Computed values

ZnF2 (zinc fluoride) (space group P-3m1)
functional: r2SCAN+U+rVV10
ρ_calc: 4.86 g cm⁻³
lab value: ZnF2 (rutile, P42/mnm): density 4.95 g/cm³ (296 K, X-ray density)

RbBH4 (rubidium borohydride) (space group P4_2/nmc)
functional: r²SCAN
mean atomic volume: 13.8 Å3/atom

titanium hydride (Ti2H) (space group Pmmm)
functional: r²SCAN
remark: the magnetic order is undecided
maximum local magnetic moment: 0.28 μ_B
magnetization: 0.00 T
abs((N_↑ − N_↓)/(N_↑ + N_↓)) at E_F: 0.0 %

ordered W0.5Mo0.5O3 (space group P2_1/m)
functional: r2SCAN+rVV10
computed electronic band gap: 1.80 eV

YFe4B4 (space group P42/n)
functional: PBE
E_f: -0.49 eV atom⁻¹

BaCO3 (space group I41)
functional: HSE06
total magnetic moment per atom: 0.00 μB/atom

TlCrICl2 (space group P4mm)
functional: r²SCAN
ρ_calc: 5.29 g cm⁻³
E_coh: 2.98 eV atom⁻¹
electronic density of states at the Fermi level N(E_F): 0.186 per eV per atom

strontium zinc phosphide (SrZn2P2) (space group Pnma)
functional: r²SCAN
E_f: -0.82 eV atom⁻¹

NbTa2C3 (space group I4/mmm)
functional: PBEsol
E_f: -0.67 eV atom⁻¹

B2NP (space group P-4m2), +1.5% strain applied along the [001] axis
functional: PET-MAD-S 1.6 (machine-learned potential)
mean atomic volume: 8.8 Å3/atom

CaSiN2 (calcium silicon nitride) (space group I-42d)
functional: an estimate of Ce³⁺'s light (PBEsol ΔSCF and a learned potential's force constants, scaled to measurement)
estimated photon energy of 5d → 4f emission from trivalent cerium: 2.38 eV

CoInO3 (space group Pnma)
functional: PBE
mean atomic volume: 10.1 Å3/atom

strontium zirconium tin oxide (Sr2ZrSnO6) (space group I4/m), under biaxial strain of +2.25% in the (001) plane
functional: PBEsol
remark: doubtful
m_h* (harmonic average over directions): 2.091 m₀

AgTaB2O6 (space group Pmn2_1)
functional: r²SCAN
computed electronic band gap: 3.16 eV

FeSi-type PtGa
functional: phonons alone in PBEsol, at 300 K
electron MFP at 300 K: 10.6 nm

LiGaGe-type lithium zinc antimonide
functional: HSE06
computed smallest direct gap: 1.07 eV

LaSbO4 (lanthanum orthoantimonate) (space group Pbcn), (010)-oriented surface, t_film = 6.5 Å
functional: HSE06@PBE
computed electronic band gap: 4.39 eV

NaAgSe (space group P4/nmm)
functional: r²SCAN
E_f: -0.75 eV atom⁻¹

copper aluminum indium telluride (Cu2AlInTe4) (space group I-4)
functional: LDA
m_h* (harmonic average over directions): 0.139 m₀
CuInTe2–CuAlTe2 mixing energy (I-42d endmembers as reference): 2.767 meV atom⁻¹

A15-type V3Ge
functional: r²SCAN
G: 66 GPa

CsMgBr3 (cesium magnesium bromide) (space group P6_3/mmc)
functional: r²SCAN
mean atomic volume: 33.2 Å3/atom

Nb-Ir compound NbIr (space group Pmma)
functional: PBE
mean atomic volume: 16.3 Å3/atom
lab value: NbIr (P4/mmm): volume 15.67 Å³/atom (diffraction)

CsKSnI6 (space group P3)
functional: r2SCAN+rVV10
total magnetic moment per atom: 0.00 μB/atom

hexagonal magnesium diboride, under biaxial strain of -2.4% in the (11-20) plane
functional: r²SCAN
resistivity ρ at 300 K: 5.3 μΩ cm
lab value: unstrained MgB2 (P6/mmm): resistivity 9.6 μΩ cm (polycrystal, 300 K)